Calculated properties

Measurements on LiSi (I41/a) find a density of 1.852 g/cm³. When tetragonal LiSi [I41/amd, No. 141] is calculated with r2SCAN, the calculated density is 2.08 g/cm3, the E_hull (compound itself excluded from the hull) is 81 meV atom⁻¹, the crystal binding energy relative to isolated atoms is 3.25 eV per atom and the N(E_F) is 0.20 per eV per atom.
We ran SevenNet-0 (machine-learned potential) on Hf2TiC3 [P-3m1] and found that its elastic constant C44 is 168.8 GPa, its Poisson's ratio ν_H in the Hill approximation is 0.257, its longitudinal acoustic velocity (polycrystalline average) is 6.521 km s⁻¹, its transverse acoustic velocity v_T in polycrystalline form is 3.731 km s⁻¹ and its elastic-constant Debye temperature T_D is 541.6 K.
When double perovskite BiCl6Cs2Cu is calculated with PBEsol, the calculated E_g is 0.9 eV.
We ran r2SCAN+rVV10 on Ba2PI [R-3m] and found that its mean atomic volume is 40 Å³/atom.
We ran r2SCAN on rhombohedral F6FeRh [R-3, No. 148] and found that its shear modulus of elasticity is 37 GPa and its Young's modulus is 86 GPa.
When orthorhombic F3LiV [Fddd, No. 70] is calculated with r2SCAN+rVV10, the calculated smallest direct gap is 2.56 eV.
We ran HSE06 on monoclinic Cl3NbS [P2/c, No. 13] and found that its calculated E_g is 1.9 eV.
We ran r2SCAN with the coupling to phonons on YRh2 [Fd-3m] and found that its electronic specific heat coefficient γ calculated with r2SCAN is 4.25 mJ/(mol K²).
We ran r2SCAN on monoclinic AcCuSe2 [P21/c, No. 14] and found that its magnetization M is 0.0 μB/atom.
We ran PBE on tetragonal GeIrLa [P4/nmm, No. 129] and found that its ΔE_f is -0.8 eV per atom.
When MgZnO2 [P4/mmm] (+2.4% biaxial strain in the (001) plane, other dimensions held) is calculated with PBE, the CBM effective mass is 0.22 mₑ.
We ran HSE06 on monoclinic O6SiTh2 [C2/c, No. 15] and found that its calculated E_g is 6.1 eV.
When GdRu2Ge2 [I4/mmm] is calculated with r2SCAN, the shear modulus of elasticity is 67 GPa and the Young's modulus is 174 GPa.
As measured, Ge (Fd-3m) has a volume of 22.64 Å³/atom (298 K, diffraction). We ran PBE on Ge and found that its mean atomic volume is 24 Å³/atom.
When monoclinic Ge2O6Th [C2/m, No. 12] is calculated with r2SCAN+rVV10, the mean atomic volume is 12 Å³/atom.
When tetragonal CrInO6Te [P42nm, No. 102] is calculated with r2SCAN, the calculated smallest direct gap is 1.54 eV.